PBEsol predicts that lithium disilicate (space group Ccc2) has a volumetric mass density of 2.43 g/cc. When it is measured, the density is 2.454 g/cm³ (orthorhombic).

r²SCAN+rVV10 predicts that Ag2S (space group Cmcm) has a net magnetic moment μ of 0.0 μB per atom.

PBEsol gives osmium disulfide (space group P42/mnm) a ΔH_f of -0.3 eV per atom. In the lab, OsS2 (Pa-3) shows a formation enthalpy of -35 kcal/mol (298 K).

G0W0 with the Bethe-Salpeter equation (from r²SCAN) gives ZrSnCl6 (space group R-3) a lowest direct exciton energy (G0W0+BSE) of 3.71 eV and a theoretical excitonic binding energy entering the optical bandgap of 0.50 eV.

r²SCAN+rVV10 predicts that KNa5P2 (space group Immm) has a volumetric mass density of 1.57 g/cc, a decomposition energy (negative if stable) of 65 meV per atom and an atomization energy per atom of 2.11 eV per atom.

r2SCAN gives Ba2WO5 (space group Pnma) an area-weighted mean surface energy from the Wulff construction of 0.58 J/m2, a dominant facet family's share of the equilibrium crystal shape (ECS) area of 42 %, a flatness of the equilibrium crystal habit of 1.06, an elongation of the equilibrium crystal habit of 1.55 and a formation energy E_f of 5 nm NPs of -2.874 eV per atom.

GLLB-SC gives TlYS2 (space group R-3m) (in the KYS2 lattice) an electron effective mass of 0.79 m_e.

r²SCAN+rVV10 gives KLuTe2 (space group R-3m) a volumetric mass density of 5.78 g/cc, a decomposition energy (negative if stable) of -154 meV per atom and an atomization energy per atom of 4.20 eV per atom.

PBEsol+DMFT at 600 K predicts that Fe2GeN3 (space group Cmc21) (double counting: following, kelvin: 600) has a share of the density of states projected onto magnetic ions at the poorer gap edge in dynamical mean-field theory (0 if there is no gap or a wide band sets it) of 0.0 %.

PBE predicts that a sheet of tantalum disulfide has a work function Φ of 5.0 eV.

r2SCAN predicts that AgPbF (space group F-43m) has a volume per atom of 21 Å3/atom.

r²SCAN+rVV10 predicts that Na3PO2S2 (space group Cm) has a volume per atom of 18 Å3/atom. Measurements on Na3PO2S2 (Pbca) find a volume of 18.17 Å³/atom (diffraction).

an optimally tuned hybrid with spin-orbit coupling gives double perovskite Cs2CuSbCl6 a theoretical bandgap energy of 2.3 eV. Experimentally, Cs2CuSbCl6 (double perovskite, Fm-3m) has an optical gap of 1.5 eV (film, 298 K, direct, UV-Vis Tauc plot).

at 0 K, r²SCAN+rVV10 predicts that YAl2SbSe6 (space group Pm) has a largest linear electro-optic coefficient at constant strain of 16.92 pm/V, a clamped Pockels figure of merit n³r maximised over direction of 347.0 pm/V and a highest ratio of constant-strain n³r to relative permittivity along the field of 9.37 pm/V.

phonons alone in PBEsol, at 300 K gives NaNb2CS2 (space group P-3m1) an electron mean free path at room temperature of 3.2 nm.

PBEsol predicts that NbTa (space group Pm-3m) (on the lattice of NbW) has a mean density of states in a window of roughly ±0.2 eV centred on E_F of 1.344 states/eV per atom, an average Fermi velocity of 5.790 10⁵ m/s, a ħω_p (directional average) of 9.846 eV and a ρ_0λ averaged over transport directions of 3.727 10⁻¹⁶ Ω m².

LDA predicts that LuHgSn (space group F-43m) has a mean density of states in a window of roughly ±0.2 eV centred on E_F of 0.598 states/eV per atom, an average Fermi velocity of 6.011 10⁵ m/s, a G_H of 2.57 GPa, a modulus of elasticity (Hill average) of 7.61 GPa, a single-crystal elastic constant C11 of 75.75 GPa and a single-crystal elastic constant C12 of 67.95 GPa.

r2SCAN predicts that Li2CdF4 (space group Cmmm) (remark: without LO-TO splitting) has an ω_max(Γ) of 507 cm^-1.

r2SCAN predicts that HfZn3 (space group Pm-3m) has a net magnetic moment μ of 0.0 μB per atom.

PBE gives CuCr2B2O10 (space group C2) a largest atomic magnetic moment of 0.56 μ_B, a volume magnetization μ_0M of 0.05 T and an energy change from FM to the most stable non-FM ordering of 0.0 meV per magnetic atom.

r2SCAN gives Ag2Sr(CO3)2 (space group R-3m) a theoretical min. direct gap of 1.94 eV.

r2SCAN gives TlThSe (space group P4/nmm) a net magnetic moment μ of 0.0 μB per atom.

an optimally tuned hybrid (PBE-based) gives CaZn(CO3)2 (space group R-3) a short-range HFX fraction α_SR (tuned) of 33.5 % and a Wannier spread Ω of the orbital used for tuning of 0.95 Å².

r2SCAN gives MgCo2P2 (space group I4/mmm) a volumetric mass density of 5.34 g/cc, an atomization energy per atom of 4.17 eV per atom and a density of states at the Fermi energy of 0.319 per eV per atom.